Compound  Space group  System  Functional  Remark  Result  expt.
LiGaGeO4  R-3  -  r2SCAN meta-GGA  -  energy offset between the first and second valence bands 0.00 eV  -
junction between ZnSTe (Te content 81.25%) and GaAsSb (Sb content 75%), strained to InAs0.4375P0.5625 (110)  -  -  HSE06 + spin-orbit coupling  this method failed a lab check: barrier for electrons  CBO (GaAs0.25Sb0.75 − ZnS0.1875Te0.8125) -0.451 eV  -
Au(111)/baddeleyite-type ZrO2(001) interface  -  -  r2SCAN+rVV10  -  interface spacing 2.04 Å  -
InPF6  R-3  (14-50) surface  r2SCAN+rVV10  -  specific surface energy 0.2 J/m^2  -
tetragonal Mg3AgIn12 intermetallic  P4/mmm, #123  -  r2SCAN meta-GGA  metallic, and in good metals electrons carry most of the heat  longitudinal sound velocity 2.88 km/s; minimum lattice contribution to the thermal conductivity 0.33 W/mK  -
monoclinic Ba5Co5O13Cl  C2/m, #12  -  r2SCAN+U  -  electron effective mass for density of states calculations 5.9 m₀; NC (300 K) 3.6e+20 per cm³; energy separation to the next conduction band of the same spin 0.00 eV; spin splitting between the conduction band edges 0.29 eV; effective mass of holes 19 m₀; hole DOS effective mass 5.7 m₀  -
tetragonal silver gold germanide AgAu5Ge  P4/mmm, #123  -  r2SCAN meta-GGA  -  rigidity modulus 18.8 GPa; elastic modulus 53.6 GPa; Poisson's ratio ν 0.43; volumetric mass density 15.2 g/cm3; K 122 GPa; universal anisotropy factor AU 0.58  -
delafossite ScCuO2  R-3m, #166  +0.5% biaxial strain parallel to (11-20)  DFT (PBEsol)  -  calculated smallest direct gap 2.185 eV  unstrained ScCuO2 (3-layer polytype, R-3m): optical gap = 3.88 eV (powder, UV-vis absorption spectra)